Values from experiment

[lab-measured] SiO2 (P3221, Z = 3, diffraction): cell volume = 112.7 Å³
[lab-measured] Cs3As (P63cm, Z = 6, single crystal, 293 K, single-crystal X-ray diffraction): cell volume = 1122 Å³
[lab-measured] Na3SmMn3As3O15 (P63/m, 50 atoms per cell, 293 K, diffraction): cell volume = 640.2 Å³
[lab-measured] Li2PdO2 (Immm, 10 atoms per cell, diffraction): cell volume = 104.1 Å³
[lab-measured] K2BeF4 (Pnma, 28 atoms per cell, diffraction): cell volume = 403.4 Å³
[lab-measured] SmEuCuS3 (Pnma, 24 atoms per cell, X-ray powder diffraction): cell volume = 529.6 Å³
[lab-measured] MnSn2 (CuAl2 type, I4/mcm, Z = 4, X-ray diffraction): cell volume = 241.3 Å³
[lab-measured] CsKMo3O10 (P-1, 30 atoms per cell, 293 K, diffraction): cell volume = 486.6 Å³
[lab-measured] ZnCl2 (I-42d, 12 atoms per cell, X-ray diffraction): cell volume = 301.8 Å³
[lab-measured] Ca2MgP2H4O10 (P-1, 19 atoms per cell, diffraction): cell volume = 185.7 Å³
[lab-measured] Cs2NbCuSe4 (Fddd, Z = 8, 293 K, diffraction): cell volume = 2137 Å³
[lab-measured] Tb3GaO6 (Cmc21, 40 atoms per cell, diffraction): cell volume = 545.6 Å³
[lab-measured] Tl2CuI3 (Pnnm, 24 atoms per cell, diffraction): cell volume = 820.1 Å³
[lab-measured] Nb4GaSe8 (F-43m, 52 atoms per cell, powder, 300 K, X-ray diffraction): cell volume = 1138 Å³
[lab-measured] YbH3 (cubic, Fm-3m, 16 atoms per cell): cell volume = 139.8 Å³
[lab-measured] RhSn (B20, P213, 8 atoms per cell): cell volume = 134.4 Å³
[lab-measured] Ca5Ag3 (I4/mcm, Z = 4, diffraction): cell volume = 970.1 Å³
[lab-measured] RhF3 (VF3 type, R-3c, hexagonal axes, 24 atoms per cell): cell volume = 279.4 Å³
[lab-measured] RhIn (CsCl type (B2), Pm-3m, 2 atoms per cell): cell volume = 32.77 Å³
[lab-measured] Y3Al5O12 (Ia-3d, Z = 8, 296 K, diffraction): cell volume = 1731 Å³
[lab-measured] Rb4Zn7As7 (Cmcm, 72 atoms per cell, 173 K, diffraction): cell volume = 1832 Å³
[lab-measured] HgBa2Ca2Cu3O8 (P4/mmm, Z = 1): cell volume = 234.9 Å³
[lab-measured] Li3Pb (Fm-3m, Z = 4, diffraction): cell volume = 299 Å³
[lab-measured] Cr2Te3 (trigonal Cr2S3 type, P-31c, 20 atoms per cell, first of three samples): cell volume = 481.1 Å³
[lab-measured] Zr2CuSb3 (P-4m2, Z = 1, diffraction): cell volume = 135 Å³
[lab-measured] LuBrO (P4/nmm, Z = 2, 293 K, diffraction): cell volume = 118.4 Å³
[lab-measured] ZrPdSn (AgAsMg type, F-43m, 12 atoms per cell, powder): cell volume = 252.6 Å³
[lab-measured] NbNiP2 (Pnma, 16 atoms per cell): cell volume = 220.5 Å³
[lab-measured] HfP (TiAs type, P63/mmc, Z = 4, 298 K): cell volume = 142.8 Å³
[lab-measured] K2S2 (Na2O2 type, P-62m, 12 atoms per cell, X-ray diffraction): cell volume = 364.6 Å³
[lab-measured] Zn4B6SeO12 (I-43m, Z = 2, 300 K, diffraction): cell volume = 453.8 Å³
[lab-measured] MnSb (NiAs type, P63/mmc, Z = 2): cell volume = 86.21 Å³